With MACE-MPA-0 (machine-learned potential), we obtain for lead scandium tantalate (P4/mmm, tetragonal) (remark: without LO-TO splitting) a highest phonon wavenumber at q = 0 (without LO–TO splitting) of 734 cm^-1. Experiment gives Pb2ScTaO6 (Fm-3m) a highest zone-centre phonon of 823 cm⁻¹ (single crystal, Raman scattering).

Calculations on Cu<sub>3</sub>Sc<sub>3</sub>SiSe<sub>8</sub> (P-4, tetragonal) ((001) in-plane biaxial strain of -2.4%) with PET-OMAD-S (machine-learned potential) (remark: without LO-TO splitting) yield a highest phonon wavenumber at q = 0 (without LO–TO splitting) of 401 cm^-1.

Calculations on Bi<sub>3</sub>(O<sub>2</sub>)(PO<sub>4</sub>)<sub>3</sub> (C2, monoclinic) with DFT (r2SCAN) (remark: has imaginary modes; without LO-TO splitting) yield a highest phonon wavenumber at q = 0 (without LO–TO splitting) of 1601 cm^-1.

With r2SCAN+U, we obtain for NiTi<sub>3</sub>Sn<sub>2</sub>(PO<sub>4</sub>)<sub>6</sub> (R3, rhombohedral) (remark: without LO-TO splitting) a highest phonon wavenumber at q = 0 (without LO–TO splitting) of 1239 cm^-1.

Calculations on SnGe (Pmna) with DFT (r2SCAN) (remark: without LO-TO splitting) yield a highest phonon wavenumber at q = 0 (without LO–TO splitting) of 265 cm^-1.

Calculations on RaAlInTe4 (I222) (+2.4% uniaxial strain along [100], other dimensions held) with hybrid DFT (HSE06) (remark: without LO-TO splitting) yield a highest phonon wavenumber at q = 0 (without LO–TO splitting) of 311 cm^-1.

Calculations on MnFe4Co2Pd (I4/mmm) with rVV10 (remark: without LO-TO splitting) yield a highest phonon wavenumber at q = 0 (without LO–TO splitting) of 311 cm^-1.

Calculations on hcp iron ((11-20) in-plane biaxial strain of +1.5%) with DFT (r2SCAN) (remark: without LO-TO splitting) yield a highest phonon wavenumber at q = 0 (without LO–TO splitting) of 309 cm^-1.

With DFT (LDA), we obtain for hydrogen iodide (Cmc2<sub>1</sub>, orthorhombic) (at a pressure of 1 GPa) (remark: without LO-TO splitting) a highest phonon wavenumber at q = 0 (without LO–TO splitting) of 1368 cm^-1.

Calculations on cubic antiperovskite Ca3GeO (Pm-3m) with DFT (r2SCAN) (remark: has imaginary modes; without LO-TO splitting) yield a highest phonon wavenumber at q = 0 (without LO–TO splitting) of 347 cm^-1.

Calculations on Rb2NaGaI4 (P2/m) (on the lattice of K2NaGaI4) with DFT (PBEsol) (remark: without LO-TO splitting) yield a highest phonon wavenumber at q = 0 (without LO–TO splitting) of 139 cm^-1.

Calculations on BeSiAs<sub>2</sub> (Pna2<sub>1</sub>, orthorhombic) with HISS (remark: without LO-TO splitting) yield a highest phonon wavenumber at q = 0 (without LO–TO splitting) of 554 cm^-1.

With DFT (r2SCAN), we obtain for Pd<sub>2</sub>Cu<sub>2</sub>Zn (I4/mmm, tetragonal) (lattice fixed to that of Pd<sub>2</sub>Au<sub>2</sub>Zn) (remark: without LO-TO splitting) a highest phonon wavenumber at q = 0 (without LO–TO splitting) of 141 cm^-1.

Calculations on Sb2AsS2 (C2/m) with r2SCAN+rVV10 (remark: has imaginary modes; without LO-TO splitting) yield a highest phonon wavenumber at q = 0 (without LO–TO splitting) of 328 cm^-1.

With SevenNet-l3i5 (machine-learned potential), we obtain for PbSn<sub>4</sub>Se<sub>5</sub> (C2/m, monoclinic) (remark: without LO-TO splitting) a highest phonon wavenumber at q = 0 (without LO–TO splitting) of 137 cm^-1.

Calculations on Y<sub>5</sub>ScN<sub>6</sub> (C2/m, monoclinic) with DFT (PBEsol) (remark: without LO-TO splitting) yield a highest phonon wavenumber at q = 0 (without LO–TO splitting) of 574 cm^-1.

With DFT (r2SCAN), we obtain for MgZn5O6 (P-3m1) (-0.5% uniaxial strain along [0001]) (remark: without LO-TO splitting) a highest phonon wavenumber at q = 0 (without LO–TO splitting) of 618 cm^-1.

With SevenNet-l3i5 (machine-learned potential), we obtain for ordered Cs<sub>0.5</sub>Na<sub>0.5</sub>MgSb (P-3m1, trigonal) (lattice fixed to that of CsNaCd<sub>2</sub>Sb<sub>2</sub>) (remark: without LO-TO splitting) a highest phonon wavenumber at q = 0 (without LO–TO splitting) of 205 cm^-1.

With DFT (r2SCAN), we obtain for WSnBaO6 (P312, #149) (at the lattice parameters of SrSnWO6) (remark: without LO-TO splitting) a highest phonon wavenumber at q = 0 (without LO–TO splitting) of 809 cm^-1.

Calculations on Nd2Pt2O7 (Fd-3m) with DFT (r2SCAN) (remark: without LO-TO splitting) yield a highest phonon wavenumber at q = 0 (without LO–TO splitting) of 639 cm^-1.

Calculations on orthorhombic silicon diselenide ((001) in-plane biaxial strain of +3%) with rev-vdW-DF2 (remark: without LO-TO splitting) yield a highest phonon wavenumber at q = 0 (without LO–TO splitting) of 486 cm^-1. In the lab, unstrained SiSe2 (bulk chain structure of edge-sharing tetrahedra, Ibam) shows a highest zone-centre phonon of 515 cm⁻¹ (Raman).

Calculations on CdZnPb2Sb4 (I-4) with DFT (PBEsol) (remark: without LO-TO splitting) yield a highest phonon wavenumber at q = 0 (without LO–TO splitting) of 187 cm^-1.

Calculations on Ba<sub>4</sub>Al<sub>6</sub>O<sub>12</sub>Se (I-43m, cubic) with MACE-MPA-0 (machine-learned potential) (remark: without LO-TO splitting) yield a highest phonon wavenumber at q = 0 (without LO–TO splitting) of 892 cm^-1.

Calculations on ZrCu2P2 (P-3m1) with DFT (r2SCAN) (remark: without LO-TO splitting) yield a highest phonon wavenumber at q = 0 (without LO–TO splitting) of 351 cm^-1.

Calculations on MgAgAs-type ErPdSb with DFT (PBEsol) (remark: without LO-TO splitting) yield a highest phonon wavenumber at q = 0 (without LO–TO splitting) of 143 cm^-1.

With DFT (r2SCAN), we obtain for Ba<sub>2</sub>CuUO<sub>6</sub> (I4/mmm, tetragonal) (remark: has imaginary modes; without LO-TO splitting) a highest phonon wavenumber at q = 0 (without LO–TO splitting) of 734 cm^-1.

With vdW-DF2, we obtain for Ba<sub>2</sub>Sn (I4/mmm, tetragonal) (remark: without LO-TO splitting) a highest phonon wavenumber at q = 0 (without LO–TO splitting) of 82 cm^-1.

With rev-vdW-DF2, we obtain for RuAl2 (Fddd) (+1% biaxial strain in the (100) plane) (remark: without LO-TO splitting) a highest phonon wavenumber at q = 0 (without LO–TO splitting) of 447 cm^-1.

With rVV10, we obtain for ZrSn<sub>2</sub>Se<sub>6</sub> (P-31m, trigonal) (remark: doubtful: it relaxed to a cell whose proportions differ from the given one's by over 8%; without LO-TO splitting) a highest phonon wavenumber at q = 0 (without LO–TO splitting) of 217 cm^-1.

With DFT (LDA), we obtain for 3R-WS2 (R3m) (remark: without LO-TO splitting) a highest phonon wavenumber at q = 0 (without LO–TO splitting) of 436 cm^-1. Measurements on WS2 (P63/mmc) find a highest zone-centre phonon of 438.3 cm⁻¹ (powder, 300 K, infrared reflectance).

With hybrid DFT (HSE06), we obtain for TaMn<sub>4</sub>Ru (F-43m, cubic) ((111) plane strained biaxially by +2%, remaining dimensions unchanged) (remark: doubtful: the cell isn't fully relaxed; without LO-TO splitting) a highest phonon wavenumber at q = 0 (without LO–TO splitting) of 391 cm^-1.

With EAM (force field), we obtain for CoPt2Pd2 (I4mm) (on the lattice of CoPt2Ni2) (remark: without LO-TO splitting) a highest phonon wavenumber at q = 0 (without LO–TO splitting) of 312 cm^-1.